DFT results

As measured, unstrained Ba4Ta2O9 (P63/m) has a volume of 17.83 Å³/atom (diffraction). 6H-Ba4Ta2O9 [P63/m, #176] (+2.4% axial strain in the [1-100] direction) was studied in GGA-PBEsol, where its mean atomic volume equals 17.5 Å3/atom. defect chalcopyrite CdGa2S4 (T = 600 K) was studied in r²SCAN, where its κL along a in a single 100 nm grain equals 1.9 W/m·K, its grain-interior phonon thermal conductivity parallel to b at 100 nm grain size equals 1.9 W/m·K and its lattice thermal conductivity along the c axis within a single 100 nm grain equals 2.0 W/m·K. Within r²SCAN, orthorhombic Sc2Pd5Al [Pbam, #55] is found to have a modulus of rigidity of 24.5 GPa and an elastic modulus of 69.6 GPa. Within HSE, triclinic C18H34B2FeN2 [P-1, #2] is found to have a calculated min. direct gap of 4.81 eV and a calculated band gap with SOC of 4.78 eV. The (010) surface of CaPtP [Pmc21] (ending in P over Ca) was studied in r²SCAN, where its work function Φ equals 4.08 eV. Within r²SCAN, the La_{Zr}–Ca_{Zr} pair in monoclinic ZrO2 [P21/c, #14] (remark: the host may rearrange around Ca_Zr–La_Zr(0); the host may rearrange around Ca_Zr(0)) is found to have a complex binding energy (energy released on pairing) for Ca_{Zr}^× + La_{Zr}^× → (Ca_{Zr}–La_{Zr})^× of 0.74 eV. Within r²SCAN, orthorhombic CuPtIrS4 [Imma, #74] is found to have an energy above the convex hull of 0.0 meV atom⁻¹, an atomisation energy per atom of 4.58 eV per atom, a density ρ of 7.89 g/cm3 and a formation energy E_f calculated with spin–orbit coupling (SOC) of -0.511 eV per atom. Within PBE0, the Ta_{Hf}–Si_{Hf} pair in ordered Hf0.5Zr0.5O2 [Pc, #7] (alloy in an ordered configuration) (remark: some electrons of Si_Hf–Ta_Hf(-2) may be the host's own; some electrons of Si_Hf–Ta_Hf(-4) may be the host's own; Si_Hf–Ta_Hf(-4) may not be converged) is found to have a charge-state transition level (2-/4-) referenced to the VBM of 5.72 eV. monoclinic NaInSnBr4 [P21/m, #11] was studied in r2SCAN+rVV10, where its In NQCC (absolute value) equals 190 MHz, its highest In NQR frequency equals 30.8 MHz, its Vzz(Sn) equals -11.9 ×10²¹ V/m² and its asymmetry parameter η of the Sn EFG tensor equals 0.19. Within r2SCAN+rVV10 shifted to the HSE06 gap, triclinic C8H9BrN2O4 [P-1, #2] is found to have a 589 nm refractive index along an indicatrix axis inclined at 32° to b of 1.63, a n(589 nm) at 28° from c of 1.79 and a refractive index at 589 nm in a direction 4° from the a axis of 1.84. ScNiBC [P4/nmm] was studied in r2SCAN, harmonic, where its maximum phonon energy ħω_max (r²SCAN) equals 1161 cm⁻¹, its lowest r2SCAN vibrational frequency among modes that double the unit cell (negative for an imaginary mode) equals 73 cm⁻¹, its high-to-low edge ratio of the lowest-lying vibrational band gap at the r2SCAN level (1 if no gap opens) equals 1.2 and its harmonic ρc_v(298 K) from r2SCAN equals 2.864 MJ/(m³·K). Within r2SCAN+rVV10 shifted to the HSE06 gap, monoclinic Ba6RhN2Cl3 [C2/m, #12] is found to have a refractive index in the long-wavelength limit of 2.56, an ε∞ of 6.55, a refractive index n (λ = 589 nm) of 3.19, a zero-frequency electronic birefringence Δn(0) of 0.151, an optical birefringence at 589 nm of 0.307 and an optical absorption edge at 1 μm⁻¹ (direct transitions only) of 1.96 eV.